Computed values

| formula | space group | system | theory | remark | result | lab value |
|---|---|---|---|---|---|---|
| SnMoS2Te2 | P-6m2 | - | PBEsol+DMFT | - | electronic specific heat coefficient 2.754 mJ/(mol K²) | - |
| FFeO | Pnma, No. 62 | - | r2SCAN+U | - | phonon entropy S_ph(50 K) 2.7 J/(mol K); phonon entropy S_ph(100 K) 12.0 J/(mol K); phonon entropy S_ph(200 K) 36.3 J/(mol K); phonon entropy S_ph(298 K) 57.9 J/(mol K); phonon entropy S_ph(600 K) 103.5 J/(mol K); phonon entropy S_ph(1000 K) 140.1 J/(mol K) | - |
| GeMgMnNi4Sn | F-43m, No. 216 | - | a learned potential, quasi-harmonic to first order, at constant pressure, without any electrons' part, on a structure that the potential relaxed and DFT didn't | - | C_p at room temperature (MLIP) 193.6 J/(mol K) | - |
| AgF4Ni | Cmmm, No. 65 | - | r2SCAN+U | - | energy above hull (E_hull) 68 meV per atom; density of states at the Fermi level 0.18 per eV per atom; unrenormalised electronic heat capacity coefficient 2.58 mJ/(mol K²); crystallographic density D_x 5.25 g/cm3 | - |
| Co4CuTi | F-43m, No. 216 | lattice fixed to that of TiCo4Pt | PBEsol+DMFT | - | electronic specific heat coefficient 76.50 mJ/(mol K²) | - |
| Co2Sc2Zn15 | R-3m, No. 166 | - | DFT-r2SCAN | - | energy above hull (E_hull) 46 meV per atom; energy of cohesion 2.24 eV per atom; density of states at the Fermi level 0.32 per eV per atom; unrenormalised electronic heat capacity coefficient 14.4 mJ/(mol K²); crystallographic density D_x 7.16 g/cm3 | - |
| NiPt7 | Fm-3m, No. 225 | ε = -3% along [111], all other strain components zero | PBEsol+DMFT | - | electronic specific heat coefficient 37.344 mJ/(mol K²) | - |
| AuBaSbSr | F-43m, No. 216 | - | r2SCAN+rVV10 | - | phonon entropy S_ph(50 K) 53.6 J/(mol K); phonon entropy S_ph(100 K) 108.8 J/(mol K); phonon entropy S_ph(200 K) 174.0 J/(mol K); phonon entropy S_ph(298 K) 213.2 J/(mol K); phonon entropy S_ph(600 K) 282.4 J/(mol K); phonon entropy S_ph(1000 K) 333.2 J/(mol K) | - |
| Ba2CoGa | R3m | - | PBEsol+DMFT | - | electronic specific heat coefficient 11.308 mJ/(mol K²) | - |
| (TiO2)0.817(Nb2O5)0.112(Bi2O3)0.071 glass | - | - | r2SCAN+rVV10 | a learned potential made the glass | vibrational entropy S_vib at room temperature 2.25 k_B per atom; E_ZPE 71.6 meV per atom | - |
| chalcopyrite CuGaSe2 | I-42d | - | DFT-PBEsol | - | α_V/3 (300 K) 7.840 ×10⁻⁶ K⁻¹; mode-averaged Grüneisen parameter at room temperature 0.908; isobaric heat capacity at room temperature 95.00 J/(mol K); entropy at 298.15 K 144.88 J/(mol K) | linear thermal expansion coefficient = 13.1 10⁻⁶/K (in the basal plane, 295 K) |
| ReRu2Y2 | Immm, No. 71 | - | PBEsol+DMFT | - | electronic specific heat coefficient 6.800 mJ/(mol K²) | - |